Reported measurements

Task: give the experimental result for PdSb2 (C2 (pyrite type), Pa-3, Z = 4).
Answer: unit cell volume 267.1 Å³

Task: give the experimental result for ZrAl3 (ZrAl3 type (DO23), I4/mmm, 16 atoms per cell).
Answer: unit cell volume 278.6 Å³

Task: give the experimental result for CeNiAsO (P4/nmm, 8 atoms per cell, powder, X-ray diffraction).
Answer: unit cell volume 134.6 Å³

Task: give the experimental result for Li2ZrTeO6 (R3, hexagonal axes, Z = 3, powder XRD).
Answer: unit cell volume 320.8 Å³

Task: give the experimental result for Gd2MoSe3O12 (P-1, 36 atoms per cell, 293 K, diffraction).
Answer: unit cell volume 482.8 Å³

Task: give the experimental result for Y4Be33Pt16 (I-43d, Z = 4, 295 K, diffraction).
Answer: unit cell volume 2452 Å³

Task: give the experimental result for TiRh3 (AuCu3 type, Pm-3m, 4 atoms per cell).
Answer: unit cell volume 55.79 Å³

Task: give the experimental result for SrCaGe (Pnma, Z = 4, single crystal, single-crystal X-ray diffraction).
Answer: unit cell volume 369.2 Å³

Q: What unit cell volume has been measured for EuS (fcc, Fm-3m, 8 atoms per cell, 298 K)?
A: 212.6 Å³.

Task: give the experimental result for YbCd6 (I23, 168 atoms per cell, diffraction).
Answer: unit cell volume 3824 Å³

Q: What unit cell volume has been measured for TmAu2 (I4/mmm, Z = 2, diffraction)?
A: 118.1 Å³.

Task: give the experimental result for Sc(FeGe)6 (P6/mmm, 13 atoms per cell, 2 K, powder neutron diffraction).
Answer: unit cell volume 177.1 Å³